First-principles data

compound; space group; system; theory; remark; result; expt.
NaSnAs; P6₃mc, #186; -; r2SCAN+D3(BJ); -; "mean lattice thermal conductivity at 300 K 2.453 W/(m K); lattice thermal conductivity across the c axis at 300 K 2.946 W/(m K); lattice thermal conductivity along the c axis at 300 K 1.466 W/(m K); mean lattice thermal conductivity at 300 K with a single isotope of each element 2.484 W/(m K)"; -
Cu₂MgSnS₄; I4̄2m, #121; -; PET-MAD-S 1.6 (machine-learned potential); doubtful; "mean lattice thermal conductivity at 300 K 4.589 W/(m K); lattice thermal conductivity across the c axis at 300 K 4.535 W/(m K); lattice thermal conductivity along the c axis at 300 K 4.697 W/(m K); mean lattice thermal conductivity at 300 K with a single isotope of each element 4.627 W/(m K)"; -
zinc-blende BeS; F4̄3m, #216; -; PET-OMAD-S (machine-learned potential); -; "mean lattice thermal conductivity at 300 K 205.5 W/(m K); mean lattice thermal conductivity at 300 K with a single isotope of each element 228.5 W/(m K)"; -
2H-WSe₂; -; at 0.5 GPa; PET-OMat-S+D3(BJ) (machine-learned potential); -; "mean lattice thermal conductivity at 300 K 34.77 W/(m K); lattice thermal conductivity across the c axis at 300 K 50.48 W/(m K); lattice thermal conductivity along the c axis at 300 K 3.357 W/(m K); mean lattice thermal conductivity at 300 K with a single isotope of each element 38.01 W/(m K)"; WSe2 (P63/mmc) at ambient pressure: thermal conductivity 40 W/(m K) (in the basal plane, 295 K, time-domain thermoreflectance), thermal conductivity 2.45 W/(m K) (along c, 295 K, time-domain thermoreflectance)
MgSO4; Cmcm; -; PBEsol; doubtful: two programs disagree under PBEsol; "mean lattice thermal conductivity at 300 K 4.365 W/(m K); mean lattice thermal conductivity at 300 K with a single isotope of each element 4.390 W/(m K)"; -
Ca₆HfO₈; Fm3̄m, #225; -; PET-OMat-S (machine-learned potential); -; "mean lattice thermal conductivity at 300 K 5.824 W/(m K); mean lattice thermal conductivity at 300 K with a single isotope of each element 5.866 W/(m K)"; -
ordered Sn₀.₄Ge₀.₆; C2/m, #12; -; PET-OMAD-S (machine-learned potential); "metallic, and in good metals electrons carry most of the heat; the lattice part leaves out scattering by electrons, so may be too high"; "mean lattice thermal conductivity at 300 K 9.259 W/(m K); mean lattice thermal conductivity at 300 K with a single isotope of each element 9.629 W/(m K)"; -
orthorhombic SnS; Pnma, #62; -1% uniaxial deformation along [001]; PET-OMat-S (machine-learned potential); -; "mean lattice thermal conductivity at 300 K 1.579 W/(m K); mean lattice thermal conductivity at 300 K with a single isotope of each element 1.598 W/(m K)"; unstrained SnS (Pnma): thermal conductivity 3.03 W/(m K) (single crystal, 298 K, lattice part, before Se alloying)
SrGeTeO₆; P312, #149; -; PET-OMAD-S (machine-learned potential); -; "mean lattice thermal conductivity at 300 K 7.791 W/(m K); lattice thermal conductivity across the c axis at 300 K 9.591 W/(m K); lattice thermal conductivity along the c axis at 300 K 4.191 W/(m K); mean lattice thermal conductivity at 300 K with a single isotope of each element 7.916 W/(m K)"; -
Mg₂GeO₄; Fd3̄m, #227; +3.6% uniaxial deformation along [001]; PET-OMAD-S (machine-learned potential); -; "mean lattice thermal conductivity at 300 K 23.86 W/(m K); lattice thermal conductivity across the c axis at 300 K 25.14 W/(m K); lattice thermal conductivity along the c axis at 300 K 21.32 W/(m K); mean lattice thermal conductivity at 300 K with a single isotope of each element 24.69 W/(m K)"; -
NaMgP; P4/nmm, #129; -; r²SCAN; -; "mean lattice thermal conductivity at 300 K 2.618 W/(m K); lattice thermal conductivity across the c axis at 300 K 2.989 W/(m K); lattice thermal conductivity along the c axis at 300 K 1.875 W/(m K); mean lattice thermal conductivity at 300 K with a single isotope of each element 2.650 W/(m K)"; -
FeB2; Pnma; -; PET-OMAD-S (machine-learned potential); -; "mean lattice thermal conductivity at 300 K 45.37 W/(m K); mean lattice thermal conductivity at 300 K with a single isotope of each element 47.04 W/(m K)"; -
α-quartz SiO₂; P3₂21, #154; at 4 GPa; PET-OMat-S (machine-learned potential); -; "mean lattice thermal conductivity at 300 K 9.955 W/(m K); lattice thermal conductivity across the c axis at 300 K 7.024 W/(m K); lattice thermal conductivity along the c axis at 300 K 15.82 W/(m K); mean lattice thermal conductivity at 300 K with a single isotope of each element 9.985 W/(m K)"; "SiO2 (quartz, P3121) at ambient pressure: thermal conductivity 9 W/(m K), thermal conductivity 6.82 W/(m K) (single crystal, in the basal plane, 273 K); SiO2 (α-quartz, P3121) at ambient pressure: thermal conductivity 8.8 W/(m K) (single crystal, along c, 350 K)"
ordered Mg₀.₅Zn₀.₅Te; P4̄m2, #115; +1.2% uniaxial deformation along [001]; PET-MAD-S 1.6 (machine-learned potential); -; "mean lattice thermal conductivity at 300 K 15.10 W/(m K); lattice thermal conductivity across the c axis at 300 K 15.85 W/(m K); lattice thermal conductivity along the c axis at 300 K 13.61 W/(m K); mean lattice thermal conductivity at 300 K with a single isotope of each element 15.82 W/(m K)"; -
ordered Cd₀.₂₅Hg₀.₂₅Zn₀.₅S; P4̄2m, #111; -; r²SCAN; doubtful; "mean lattice thermal conductivity at 300 K 3.435 W/(m K); lattice thermal conductivity across the c axis at 300 K 3.798 W/(m K); lattice thermal conductivity along the c axis at 300 K 2.709 W/(m K); mean lattice thermal conductivity at 300 K with a single isotope of each element 3.540 W/(m K)"; -
ordered Ga₀.₅Al₀.₅As₀.₅Sb₀.₅; P3m1, #156; at 4 GPa; r²SCAN; -; "mean lattice thermal conductivity at 300 K 35.22 W/(m K); lattice thermal conductivity across the c axis at 300 K 38.97 W/(m K); lattice thermal conductivity along the c axis at 300 K 27.74 W/(m K); mean lattice thermal conductivity at 300 K with a single isotope of each element 36.06 W/(m K)"; -